crystal; symmetry; case; functional; remark; result; experiment
YRh3Si2; No. 191; -; DFT-r2SCAN; has imaginary modes; "most imaginary phonon frequency -129 cm-1; highest phonon frequency 489 cm-1"; -
SrTiTeO6; P-31c; at 300 K; DFT-r2SCAN; -; "frequency below which heat is carried in 100 nm grains (50%) 75 cm-1; frequency below which heat is carried in 100 nm grains (90%) 219 cm-1"; -
V4Mn3Al; No. 229; -; DFT-r2SCAN; -; bulk modulus 91 GPa; -
HfCrMn; No. 74; -; DFT-r2SCAN; -; "states at the Fermi level per eV per atom of its element (Hf 5d) 0.77; states at the Fermi level per eV per atom of its element (Cr 3d) 0.66; states at the Fermi level per eV per atom of its element (Mn 3d) 0.62"; -
orthorhombic La3TaO7(110) deposited on tetragonal Ag2BaGeS4(100); -; -; r²SCAN+rVV10; -; "work of separation 0.92 J/m²; shortest distance across 2.35 Å; interface dipole -1.57 eV"; -
Sr2ZnTeO6; C2/m; holes; HSE06 + spin-orbit coupling; -; "Seebeck coefficient at 900 K (doping 1e+18 per cm³) 839 μV/K; Seebeck coefficient at 900 K (doping 1e+19 per cm³) 641 μV/K; Seebeck coefficient at 900 K (doping 1e+20 per cm³) 442 μV/K; Seebeck coefficient at 900 K (doping 1e+21 per cm³) 247 μV/K"; -
YGaNpO6; No. 163; -; DFT-r2SCAN; -; net magnetic moment 0.11 μB/atom; -
Ta2Se; No. 129; -; HSE06+D3(BJ); -; volume 17.3 Å³/atom; volume = 18.67 Å³/atom (diffraction)